{"formula": "Bi2S3", "sg": "C2/m", "xc": "HSE06 + SOC", "S (undoped, third-best conducting axis, 300 K) [μV K⁻¹]": -598, "S (undoped, third-best conducting axis, 600 K) [μV K⁻¹]": 298, "S (undoped, third-best conducting axis, 900 K) [μV K⁻¹]": 276}
{"formula": "Ba4Ta2O9", "sg": "P63/m", "case": "Ti on Ta's site, in the growth that favours it most", "xc": "r2SCAN with HSE06 band edges", "energy of formation for net charge +1 with the electron chemical potential at the VBM [eV]": -0.05, "energy of formation for net charge 0 with the electron chemical potential at the VBM [eV]": 1.29, "energy of formation for net charge -1 with the electron chemical potential at the VBM [eV]": 2.83}
{"formula": "Ta2Se3", "sg": "P21/m", "xc": "r²SCAN", "E_form [eV per atom]": -0.9}
{"formula": "AgPN2", "sg": "I-42d", "xc": "r²SCAN", "peak center of the strongest Raman line [cm-1]": 510, "area percentage of the strongest Raman peak": 75, "scattering efficiency of the strongest Raman line [×10⁻⁹ per cm per sr]": 150, "summed Raman efficiency ΣS_i (all peaks) [×10⁻⁹ per cm per sr]": 200, "directionally averaged high-frequency permittivity": 5.52}
{"formula": "lanthanum platinum boride LaPt2B", "sg": "P6222", "xc": "r²SCAN", "cell volume per atom [Å³/atom]": 18, "expt.": "volume = 17.38 Å³/atom (diffraction)"}
{"formula": "Ga-Sn compound Ga7Sn", "sg": "Fm-3m", "xc": "r²SCAN", "absorptive part of the interband relative permittivity at 0.5 eV": 122, "absorptive part of the interband relative permittivity at 0.75 eV": 40, "absorptive part of the interband relative permittivity at 1 eV": 25, "absorptive part of the interband relative permittivity at 1.25 eV": 26, "absorptive part of the interband relative permittivity at 1.5 eV": 45, "absorptive part of the interband relative permittivity at 2 eV": 19}
{"formula": "CaMg2AsP", "sg": "P3m1", "xc": "HSE", "calculated VBM–CBM gap [eV]": 2.0}
{"formula": "zinc tin fluoride ZnSnF6", "sg": "R-3", "xc": "r2SCAN+SOC", "E_form [eV per atom]": -2.3}
{"formula": "Fm-3m PbS(111) on Pnma GeS(100)", "xc": "r2SCAN+rVV10 with HSE06 band edges", "VBM of PbS relative to GeS [eV]": 1.22, "CBM of PbS relative to GeS [eV]": -0.0258}
{"formula": "Mg-Hf-Ir compound MgHf2Ir3", "sg": "P4/mmm", "xc": "GGA-PBEsol", "cell volume per atom [Å³/atom]": 16}
{"formula": "Fm-3m Au(111) on R3m KBrO3(11-20)", "xc": "r2SCAN+rVV10", "shortest film–substrate distance [Å]": 2.58, "interface dipole Δ [eV]": 0.621}
{"formula": "lithium gallium hydride Li3GaH6", "sg": "P21/c", "xc": "r²SCAN", "effective mass of electrons [m0]": 0.57}